{"compound": "CaLaON", "space_group": "R3m", "method": "r2SCAN", "bulk-to-shear modulus ratio": 1.83, "v_l [km s⁻¹]": 6.04, "shear sound velocity [km s⁻¹]": 3.39, "Debye sound velocity v_D [km s⁻¹]": 3.77, "Debye temperature θ_D [K]": 441, "glass limit of κ_lat [W/mK]": 1.1}
{"compound": "K3AsSe3", "space_group": "P213", "system": "at 300 K", "method": "r2SCAN+rVV10", "cubic anharmonicity of the forces at classical thermal amplitudes as a percentage of the harmonic term": 27, "four-phonon scattering as a percentage of all scattering of heat-carrying phonons": 13, "percent of lattice heat conduction due to interband phonon tunneling": 42}
{"compound": "Hf2AlN", "space_group": "R-3m", "method": "HSE06", "calculated band gap E_g [eV]": 0.00}
{"compound": "UWN4", "space_group": "P4/mmm", "system": "+0.5% isotropic strain within the (001) plane", "method": "r2SCAN", "calculated band gap E_g [eV]": 0.00}
{"compound": "Ca3Mn3N5", "space_group": "P-1", "method": "r2SCAN", "pressure derivative of the band gap [meV/GPa]": -19.3, "calculated band-gap deformation potential dE_g/d ln V [eV]": 1.98, "calculated logarithmic volume derivative of the minimum direct bandgap [eV]": 1.18, "slope of ln(magnetic moment) vs. ln(volume)": 0.81, "K [GPa]": 102}
{"compound": "Ti-Zr-O glass (cation ratio Ti:Zr = 56:44)", "method": "r2SCAN+rVV10", "remark": "a learned potential made the glass; this method failed its lab check; its conductivities tend to be low", "600 K thermal conductivity by the Allen-Feldman (AF) method [W/mK]": 1.36}
{"compound": "β-Mo2N(100)/hexagonal ZnS(10-10) [4H polytype]", "method": "r2SCAN+rVV10 with HSE06 band edges", "remark": "this method failed a lab check: a barrier's change between two metals on one substrate", "n-type SBH [eV]": 1.72, "p-type SBH [eV]": 1.73}
{"compound": "Ag2Al2GeO6", "space_group": "C2/m", "system": "conduction electrons", "method": "HSE06+SOC", "thermoelectric power at 600 K and a carrier density of 1e+18 cm⁻³ [μV K⁻¹]": -508, "thermoelectric power at 600 K and a carrier density of 1e+19 cm⁻³ [μV K⁻¹]": -312, "thermoelectric power at 600 K and a carrier density of 1e+20 cm⁻³ [μV K⁻¹]": -136}
{"compound": "rock-salt NaCl", "space_group": "Fm-3m", "method": "r2SCAN", "mass per unit volume [g/cm^3]": 2.227, "⟨d_NN⟩ [angstrom]": 2.793, "lattice parameter along the a axis [angstrom]": 5.586, "average nearest-neighbor distance around Cl (CN = 6) [angstrom]": 2.793, "measured": "density 2.2 g/cm³ (halite), a = 5.64 Å (cubic)"}
{"compound": "monolayer WSSe (Se side down) on a Mo(110) electrode", "method": "r2SCAN+rVV10 with HSE06 band edges", "remark": "this method failed a lab check: a barrier's change between two contacts, against spectra", "n-type SBH [eV]": 0.891, "p-type SBH [eV]": 1.039}
{"compound": "CuHg2Te3", "space_group": "Imm2", "method": "r2SCAN+rVV10", "E_form [eV/atom]": -0.11}
{"compound": "crystalline Re3W in contact with ZrO2", "method": "r2SCAN", "remark": "a learned potential made the glass", "electrode work function (WF) after interface cleavage [eV]": 4.938, "ideal work of separation with unrelaxed surfaces [J/m²]": 2.854}
{"compound": "Mo6PCl17", "space_group": "Imm2", "method": "r2SCAN+U+rVV10", "Mo 4d orbital occupancy per atom": 4.6, "mean energy of the filled molybdenum 4d states measured from the valence band edge [eV]": -3.17, "P 3p orbital occupancy per atom": 3.8, "mean energy of the filled phosphorus 3p states measured from the valence band edge [eV]": -2.57, "Cl 3p orbital occupancy per atom": 5.3, "mean energy of the filled chlorine 3p states measured from the valence band edge [eV]": -2.74}
{"compound": "Co4Al5Si3", "space_group": "P-43m", "method": "PET-OMAD-S (machine-learned potential)", "G_H [GPa]": 60.35, "VRH Young's modulus [GPa]": 158.4, "maximum phonon frequency at Γ (simulation cell) [cm-1]": 361.7, "CoSi2–CoAl2 mixing energy (Fm-3m endmembers as reference) [meV per atom]": -29.78, "Poisson's ratio ν_H in the Hill approximation": 0.312, "longitudinal wave velocity of the polycrystalline aggregate [km s⁻¹]": 6.952}
{"compound": "CaCo2Ge2", "space_group": "I4/mmm", "method": "r2SCAN", "shear modulus of elasticity [GPa]": 68, "Young modulus [GPa]": 162}
{"compound": "YAl4Sn", "space_group": "F-43m", "method": "r2SCAN", "Sn 5p orbital occupancy per atom": 2.2, "occupied Sn 5p band centre relative to E_F [eV]": -3.35}
{"compound": "Mn2NbV3O12", "space_group": "P1", "method": "r2SCAN+U", "mean Bader charge on manganese atoms [e]": 1.66, "mean Bader charge on niobium atoms [e]": 2.82, "mean Bader charge on vanadium atoms [e]": 2.34, "mean Bader charge on oxygen atoms [e]": -1.10}
{"compound": "Ti3O3N2", "space_group": "Cmcm", "system": "oxygen vacancy defect, 8f site at (0, 0.04, 0.12)", "method": "r2SCAN with HSE06 band edges", "remark": "further charges may be stable", "charge-state transition level (+2/+1) referenced to the VBM [eV]": 2.69, "charge-state transition level (+2/+1) under the CBM [eV]": 0.04, "charge-state transition level (+1/0) referenced to the VBM [eV]": 2.72, "charge-state transition level (+1/0) under the CBM [eV]": 0.01}
{"compound": "Ag2PdO2", "space_group": "Immm", "system": "neutral Ag vacancy, Ag-rich", "method": "r2SCAN", "defect formation energy without geometry optimisation [eV]": 0.61}
{"compound": "Y3Pd2Ge4", "space_group": "C2/m", "method": "r2SCAN", "worst-axis resistivity scaling figure of merit ρ_0 × λ [×10⁻¹⁶ Ω m²]": 27.3}
{"compound": "orthorhombic germanium monosulfide", "method": "PET-MAD (a learned potential that was trained on r2SCAN), at its own relaxed structure and not DFT's", "average volume per atom [A^3/atom]": 22.0, "measured": "volume 20.48 Å³/atom (diffraction)"}
{"compound": "MgRhPdZn", "space_group": "F-43m", "method": "WC", "E_form [eV/atom]": -0.57}
{"compound": "NaGdTi2O6", "space_group": "Pmc21", "method": "HSE06, on the structure from r2SCAN+U, of the electrons alone, at long wavelengths", "birefringence magnitude": 0.031, "refr. index": 2.221}
{"compound": "Sr4AlNbO8", "space_group": "P21/c", "method": "r2SCAN shifted to the HSE06 gap", "long-wavelength index of refraction": 1.88, "high-frequency relative permittivity": 3.55, "real part of the complex refractive index at 589 nm": 1.92, "static electronic birefringence": 0.023, "refractive-index anisotropy at 589 nm": 0.025, "Abbe number": 35}
{"compound": "SrCaHf2O6", "space_group": "Imm2", "method": "r2SCAN", "upper bound on the polarization switching barrier [meV per atom]": 88.5, "upper bound to the double-well depth of the polar distortion [meV per atom]": 88.5, "upper limit of the intrinsic coercive field [MV/cm]": 327, "energy difference ΔE (non-polar reference minus polar structure) [meV per atom]": 88.5}
{"compound": "Ba4Sr2Y3Sb3O18", "space_group": "P1", "method": "r2SCAN+SOC", "valence-band spin-splitting energy [meV]": 0.00, "conduction-electron spin splitting [meV]": 0.00}
{"compound": "NaCl-type erbium bismuthide", "system": "conduction electrons", "method": "r2SCAN+SOC", "remark": "The undoped crystal's own electrons and holes change the coefficient by 10 μV/K or more up to 10²¹ per cm³ at 300 K, up to 10²¹ at 600 K and up to 10²¹ at 900 K, and the second set's often at heavier doping and lower temperature too. Those values hang on the overlap, and on giving electrons and holes the same relaxation time. r2SCAN can close a real gap. In the DFT code and without spin-orbit coupling, HSE06 gives these bands no gap", "thermoelectric power at 900 K and a carrier density of 1e+18 cm⁻³ [μV K⁻¹]": -18, "thermoelectric power at 900 K and a carrier density of 1e+19 cm⁻³ [μV K⁻¹]": -18, "thermoelectric power at 900 K and a carrier density of 1e+20 cm⁻³ [μV K⁻¹]": -19, "thermoelectric power at 900 K and a carrier density of 1e+21 cm⁻³ [μV K⁻¹]": -24}
{"compound": "GeSi7", "space_group": "P-43m", "system": "antimony at the germanium position, at the allowed chemical potentials that minimize its formation energy", "method": "r2SCAN with HSE06 band edges", "energy of formation for net charge +1 with the electron chemical potential at the VBM [eV]": 0.17, "energy of formation for net charge 0 with the electron chemical potential at the VBM [eV]": 1.10}
{"compound": "Hg2CdF8", "space_group": "P-1", "method": "HSE06", "highest Hg on-site moment magnitude within atom-centered spheres [μB]": 0.35, "highest F on-site moment magnitude within atom-centered spheres [μB]": 0.17}
{"compound": "KNaSb2O4", "space_group": "C2", "method": "r2SCAN", "E above hull [meV per atom]": 20, "cohesion energy [eV/atom]": 3.92, "mass per unit volume [g/cm^3]": 4.21, "DFT+SOC formation energy [eV/atom]": -1.613}
{"compound": "Ni5InGa2", "space_group": "I4/mmm", "method": "r2SCAN", "reflectance (λ = 450 nm) [%]": 38, "reflectance (λ = 550 nm) [%]": 53, "reflectance (λ = 633 nm) [%]": 60, "reflectance (λ = 650 nm) [%]": 61}
{"compound": "HfZr2Fe2Pd2As4", "space_group": "Pm", "method": "r2SCAN", "Hf atomic magnetic moment μ(Hf) [μB]": -0.12}